Calculated properties

Compound	Space group	Method	Remark	Result	experimental value
ZnZrF6	R-3	r2SCAN+U	-	calculated smallest direct band-gap energy Eg,dir 6.78 eV	-
Ba₂DySbO₆	Fm-3m	HSE	4f levels left out	calculated smallest direct band-gap energy Eg,dir 5.87 eV	band gap = 4.52 eV (UV-Vis reflectance)
ThZr(CN2)N2	R3m	r²SCAN	-	calculated smallest direct band-gap energy Eg,dir 1.89 eV	-
AuTeCl₇	P-1	HSE	-	calculated smallest direct band-gap energy Eg,dir 2.83 eV	-
Li4CdP2	R3m	HSE	-	calculated smallest direct band-gap energy Eg,dir 1.82 eV	-
SiS2	I-42d	HSE	-	calculated smallest direct band-gap energy Eg,dir 2.72 eV	-
Tl₄UO₅	I4/m	HSE	-	calculated smallest direct band-gap energy Eg,dir 2.77 eV	-
TlHg₂AuO₄	I4/m	HSE	-	calculated smallest direct band-gap energy Eg,dir 2.71 eV	-
TlSrF₅	C2/c	HSE	-	calculated smallest direct band-gap energy Eg,dir 5.01 eV	-
LiMnFeO4	Imma	GGA-PBE	-	calculated smallest direct band-gap energy Eg,dir 0.38 eV	-
Zn₃GaAlSe₆	R3	r2SCANh	-	calculated smallest direct band-gap energy Eg,dir 2.69 eV; ρ 4.84 g/cc; decomposition energy ΔEd (compound minus competing phases) 23 meV atom⁻¹	-
Ce2AuN2Br	P21/m	r²SCAN	-	calculated smallest direct band-gap energy Eg,dir 0.86 eV	-
ordered Mg₀.₂₅Zn₀.₇₅Se	P-43m	HSE	-	calculated smallest direct band-gap energy Eg,dir 2.58 eV; ρ 4.65 g/cc	-
Sr₃GaN₃	P6₃/m	HSE	-	calculated smallest direct band-gap energy Eg,dir 1.55 eV	-
KAlP₂S₆	P312	HSE	-	calculated smallest direct band-gap energy Eg,dir 3.94 eV	-
spinel Zr₃N₄	-	GGA-PBE	-	calculated smallest direct band-gap energy Eg,dir 0.78 eV	Zr3N4 (cubic (c-Zr3N4), I-43d): band gap = 1.6 eV
HfGeTe₄	Cmc2₁	vdW-DF-cx	-	calculated smallest direct band-gap energy Eg,dir 0.21 eV	-
TlAuS₂	P4/mbm	HSE	-	calculated smallest direct band-gap energy Eg,dir 1.28 eV	-
ordered Ga₀.₅Al₀.₅Cl₂	Pnna	r²SCAN	-	calculated smallest direct band-gap energy Eg,dir 4.89 eV	-
TlLaSe₂	P6₃/mmc	HSE	-	calculated smallest direct band-gap energy Eg,dir 2.80 eV; calculated band gap including spin-orbit coupling 2.16 eV	-
Lu₄B₂O₉	P2₁/c	HSE	-	calculated smallest direct band-gap energy Eg,dir 6.46 eV; ρ 8.41 g/cc; decomposition energy ΔEd (compound minus competing phases) 32 meV atom⁻¹	-
Ca(HF₂)₂	I-42d	GGA-PBE	-	calculated smallest direct band-gap energy Eg,dir 7.34 eV	-
K₂NbO₃(OH)	Cm	GGA-PBEsol	-	calculated smallest direct band-gap energy Eg,dir 2.48 eV	-
KHF₂	Pnnm	HSE	-	calculated smallest direct band-gap energy Eg,dir 9.08 eV	-